First-principles data

Formula  Space group  System  measured  Functional  Remark  Highest zone-center phonon [cm⁻¹]
Au$_{2}$ZnGeTe$_{4}$  I$\bar{4}$  -  -  vdW-DF-cx  without LO-TO splitting  214
germanium telluride  Cmc2$_{1}$  lattice fixed to that of SiTe  unstrained GeTe (rhombohedral ferroelectric, R3m): highest zone-centre phonon = 127 cm⁻¹ (Raman scattering)  HSE06+D3(BJ)  without LO-TO splitting  320
nickel orthosilicate spinel  -  +1.5% biaxial strain parallel to (111)  unstrained Ni2SiO4 (Fd-3m): highest zone-centre phonon = 848 cm⁻¹ (Raman)  PBEsol  without LO-TO splitting  790
BePbS$_{2}$  Pmc2$_{1}$  -  -  PET-MAD-S 1.6 (machine-learned potential)  without LO-TO splitting  576